Compound  Space group  Case  measured  Theory  Remark  Result
KBiCl2F6  C2/m  spin-restricted  -  r²SCAN  -  theoretical density 3.68 g/cc; E_coh 3.02 eV/atom
K2PtBr4  P4/mmm  -  -  r²SCAN+rVV10 with independent particles and HSE06's gap, where absorption reaches 1 per μm  by direct transitions alone, 1.70 eV above the indirect gap  optical absorption edge taken at α = 1 μm⁻¹ 4.45 eV
Si: the Si(001) surface with 1 B, 1 Ge and 1 Si added, structure f0e7f4  -  -  -  Ours   (PBEsol)  -  E − E_start -1.64 eV
wurtzite AlN  -  at 6 GPa  AlN (P63mc) at ambient pressure: shear modulus = 130 GPa, Young's modulus = 300 GPa (ceramic, 95% purity, zero open porosity), C11 = 410.5 GPa (single crystal, 300 K); AlN (hexagonal, P63mc) at ambient pressure: C12 = 140 GPa (single crystal, extracted by fitting measured SAW data, surface acoustic wave velocities)  GGA-PBEsol  -  directional harmonic mean hole mass ⟨1/mh*⟩⁻¹ 0.666 m_e; Voigt–Reuss–Hill shear modulus 119.5 GPa; Young's modulus E in the Hill approximation 304.5 GPa; elastic tensor component C11 404.2 GPa; elastic tensor component C12 162.1 GPa
Cs2PtCl6  Fm-3m  Te-for-Cl substitution, site fraction 1/24  undoped Cs2PtCl6 (Fm-3m): optical gap = 2.16 eV (powder)  DFT-LDA  -  calculated widest band gap in the vicinity of the Fermi level 0.591 eV; calculated energy separation between the highest filled and lowest empty states 0.000 eV
NbN  I41md  -  NbN (phase not stated): shear modulus = 156 GPa (isotropic average); NbN (ε, hexagonal, P63/mmc): Young's modulus = 480 GPa  GGA-PBEsol  -  Voigt–Reuss–Hill shear modulus 249.8 GPa; Young's modulus E in the Hill approximation 601.7 GPa; elastic tensor component C11 732.6 GPa; elastic tensor component C12 158.6 GPa; elastic tensor component C13 154.9 GPa
Li8MgGe  I41/a  no spin  -  GGA-PBE  -  formation energy from the elements -0.15 eV/atom
LaNi2P2  I4/mmm  -  -  r²SCAN, quasi-harmonic to first order  -  mean linear thermal expansion coefficient at room temperature from r2SCAN 7.8 ×10⁻⁶ K⁻¹; r2SCAN average linear TEC in the range 300–1000 K 8.6 ×10⁻⁶ K⁻¹; average Grüneisen parameter at room temperature (r2SCAN) 0.99; (∂P/∂T)_V at room temperature (r2SCAN) 2.37 MPa/K
benitoite-type KMgP3O9  -  -  -  r²SCAN0  -  formation energy from the elements -2.61 eV/atom
Pb(OH)Cl  C2/m  -  -  rev-vdW-DF2  -  calculated electronic band gap 2.85 eV
Cu2ZnGa2S5  C2  -  -  r²SCAN  -  theoretical density 4.35 g/cc; formation energy with respect to competing phases 4 meV atom⁻¹; E_coh 3.73 eV/atom
NaSrP  P-62m  -  -  perturbation theory for the dielectric response (r²SCAN)  -  electronic dielectric constant used for the polaron calculation 6.71
PbI2  R-3  -  PbI2 (hexagonal, P-3m1): band gap = 2.32 eV (298 K)  HSE  -  calculated electronic band gap 2.92 eV
RbSrCd4  Pmma  -  -  r²SCAN  -  total magnetic moment per atom 0.00 Bohr magnetons per atom
LuAl  Cmcm  -  -  r²SCAN+rVV10  -  theoretical density 7.58 g/cc; formation energy with respect to competing phases 33 meV atom⁻¹; E_coh 4.58 eV/atom; electronic density of states at the Fermi level N(EF) 0.59 per eV per atom
YAlCl6  P312  -  -  r²SCAN+rVV10  -  theoretical density 2.60 g/cc; formation energy with respect to competing phases 36 meV atom⁻¹; E_coh 4.24 eV/atom